Computed values

NaCdSb (space group Pnma, orthorhombic), hole transport / r2SCAN+SOC (remark: The undoped crystal's own electrons and holes change the coefficient by 10 μV/K or more up to 10¹⁸ per cm³ at 300 K, up to 10¹⁹ at 600 K and up to 10²⁰ at 900 K, and the second set's often at heavier doping and lower temperature too. Those values, of which some even have their sign reversed, hang on the gap, and on giving electrons and holes the same relaxation time. r2SCAN usually makes a gap too narrow. HSE06 gives these bands a gap of 0.43 eV) / Seebeck coefficient at 900 K (doping 1e+18 per cm³) -141 μV/K / Seebeck coefficient at 900 K (doping 1e+19 per cm³) -30 μV/K / Seebeck coefficient at 900 K (doping 1e+20 per cm³) 198 μV/K / Seebeck coefficient at 900 K (doping 1e+21 per cm³) 76 μV/K
Ba2Pd3PtAs4 (space group P-4m2, tetragonal) / DFT (r2SCAN) / mean Bader basin volume (Ba) 24.1 Å³ / mean Bader basin volume (Pd) 19.7 Å³ / mean Bader basin volume (Pt) 22.5 Å³ / mean Bader basin volume (As) 20.5 Å³
Cd2MnI2Cl4 (space group C2/m, monoclinic) / LDA (VWN) / largest spin moment on one atom 4.408 μB
Ba4Au4BiSb3 (space group P-43m) / DFT (r2SCAN) (remark: without LO-TO splitting) / highest zone-center phonon 122 cm⁻¹
Cu2Co(AsO4)2 (space group P-1, triclinic) / r2SCAN+U / hole mass (at 6° from a) 1.8 m_e / hole mass (at 19° from the normal to the ac plane) 4.9 m_e
ScIr4Ga3 (space group P4/mmm, tetragonal) / DFT (r2SCAN) / formation energy -0.7 eV per atom
SrIn (space group Cmcm) / DFT (r2SCAN) / electrons per atom (filled shells, In 5s) 1.5 / band centre from the Fermi level (filled shells, In 5s) -5.21 eV / electrons per atom (filled shells, In 5p) 2.8 / band centre from the Fermi level (filled shells, In 5p) -1.35 eV
Cs4Fe2O5 (space group C2/c, monoclinic) / r2SCAN+U / calculated least direct gap 3.00 eV
Cs2TiNb6O18 (space group P-3m1) / hybrid DFT (HSE06) / calculated band gap 4.1 eV
Bi2CuO4 (space group P4/ncc) / hybrid DFT (HSE06) / sizes of the largest moments within atomic spheres (Cu) 0.70 μB; vs experiment: ordered moment = 0.85 μB (for Cu, by neutron diffraction)
ZnGaAlF6 (space group P312, trigonal) / DFT (r2SCAN) / hole mass (in the ab plane) 2.0 m_e / hole mass (along c) 1.2 m_e
B2 RhMn / DFT-PBEsol / magnetic moment 2.0 μB per atom
ZrSnS4, neutral Sn antisite on the Zr site in a sheet, 36-atom supercell / r2SCAN+D3(BJ)-ATM / electron affinity 5.5 eV
Ir2PdAl3 (space group P4/mmm, tetragonal) / DFT (r2SCAN) / mean Bader basin volume (Ir) 23.5 Å³ / mean Bader basin volume (Pd) 20.8 Å³ / mean Bader basin volume (Al) 4.9 Å³
C24H19NO5S (space group P1) / r2SCAN+rVV10 shifted to the HSE06 gap / refractive index at 589 nm (at 38° from b) 1.68 / refractive index at 589 nm (at 36° from a) 1.86 / refractive index at 589 nm (at 36° from c) 2.12
Na3Zn2Al3S8 (space group P-4, tetragonal) / DFT (r2SCAN) / volume 22 Å³ per atom